First-principles data

We ran HSE06 on Ca3Ge2Li2Te6 (R-3m, rhombohedral) and found that its computed direct band gap is 2.12 eV and its computed band gap with SOC is 1.93 eV.
We ran PBEsol+SOC on C3HfZr2 (P-3m1, trigonal) (lattice fixed to that of Zr2TiC3) and found that its computed E_gap is 0.00 eV.
When AgBr2Cs (Cmcm, orthorhombic) is calculated with HSE06, the computed E_gap is 3.31 eV.
We ran r2SCAN on Nb2CP (P63/mmc) and found that its bulk resistivity at room temperature is 18.2 uOhm cm.
We ran r2SCAN+U on CoAlO3 (R3c) (no spin) and found that its computed E_gap is 2.53 eV.
When LuZn3 (Cmcm) is calculated with r2SCAN, the modulus of elasticity in shear is 44 GPa and the Young's modulus E is 112 GPa.
We ran r2SCAN on Lu2NO (R-3m, rhombohedral) and found that its density ρ is 12.19 g cm⁻³, its signed distance to the hull of all other phases (positive above) is 79 meV atom⁻¹, its cohesive energy per atom is 6.65 eV atom⁻¹ and its D(E_F) is 0.22 per eV per atom.
When C2TaTi (R3m, rhombohedral) is calculated with r2SCAN, the ρ_ph(300 K) in the ab plane is 22.54 uOhm cm, the c-axis ρ_e-ph at 300 K is 18.45 uOhm cm, the electron-phonon mass enhancement parameter λ is 0.419 and the electronic mean free path ℓ at 300 K is 7.463 nm.
We ran PBE on HfNbSi (P3m1, trigonal) and found that its near-Fermi-level density of states (DOS, window half-width ≈ 0.2 eV) is 0.652 states/eV per atom and its average Fermi velocity is 4.217 10⁵ m/s.
When CrO3Sb (Pnma, orthorhombic) is calculated with r2SCAN+U, the maximum local moment m_max is 2.44 μB, the μ_0M_s is 0.00 T and the min(E_non-FM) − E_FM is -4 meV per magnetic atom.
When potassium arsenide (K3As) (P63/mmc, hexagonal) is calculated with PBEsol, the elastic modulus C44 is 5.26 GPa, the isotropic Poisson ratio (VRH) is 0.292, the isotropic aggregate V_P is 3.266 km s⁻¹, the v_t (polycrystal) is 1.769 km s⁻¹ and the Debye temperature from elastic wave velocities is 177.0 K.
We ran r2SCAN on F7LaPb2 (I4, tetragonal) and found that its density ρ is 7.28 g cm⁻³ and its signed distance to the hull of all other phases (positive above) is 9 meV atom⁻¹.
When inverse perovskite InLa3N is calculated with r2SCAN, the mean atomic volume is 27.2 Å³ per atom. When it is measured, the volume is 26.96 Å³/atom (diffraction).
When antiperovskite copper palladium nitride is calculated with PBEsol, quasi-harmonic to first order, the average linear thermal expansion coefficient from 300 to 1000 K calculated with PBEsol is 12.0 ppm/K, the average linear thermal expansion coefficient at 300 K (PBEsol) is 10.8 ppm/K and the average Grüneisen parameter at 300 K (PBEsol) is 1.87.
We ran the RPA on formation and cohesion (on PBEsol's orbitals) on KAgO2 (Cmcm) and found that its formation energy in the random phase approximation is -0.73 eV atom⁻¹ and its RPA cohesive energy is 2.81 eV atom⁻¹.
We ran r2SCAN on ordered Ba0.5Ca0.5Pd2As2 (I4/mmm, tetragonal) and found that its mean atomic volume is 20.7 Å³ per atom.
When hcp titanium is calculated with PBEsol (remark: without LO-TO splitting), the maximum zone-center phonon frequency (no LO-TO splitting) is 194 cm⁻¹.
When Tl2Pb2Te3 (I213) is calculated with r2SCAN+rVV10, the magnetic moment is 0.00 μB/atom.
We ran r2SCAN on Li2CoAl3 (P-3m1) and found that its density ρ is 3.31 g cm⁻³, its cohesive energy per atom is 3.34 eV atom⁻¹ and its D(E_F) is 0.37 per eV per atom.
We ran HSE06 on Ga2InN3 (Cmc21, orthorhombic) and found that its formation energy per atom is -0.34 eV atom⁻¹.
When B2 nickel monoaluminide (Pm-3m, cubic) is calculated with LAK, the near-Fermi-level density of states (DOS, window half-width ≈ 0.4 eV) is 0.447 states/eV per atom.
We ran PBE on CrHSSe (Imma, orthorhombic) and found that its density ρ is 3.96 g cm⁻³, its signed distance to the hull of all other phases (positive above) is 48 meV atom⁻¹ and its cohesive energy per atom is 3.41 eV atom⁻¹.
We ran PET-MAD-S 1.6 (machine-learned potential) on löllingite-type ruthenium diarsenide (under biaxial strain of +1% in the (001) plane) (remark: without LO-TO splitting) and found that its maximum zone-center phonon frequency (no LO-TO splitting) is 299 cm⁻¹.
When FK3Mn2P2 (I4/mmm, tetragonal) is calculated with r2SCAN, the maximum local moment m_max is 3.84 μB, the μ_0M_s is 0.00 T and the min(E_non-FM) − E_FM is -493 meV per magnetic atom.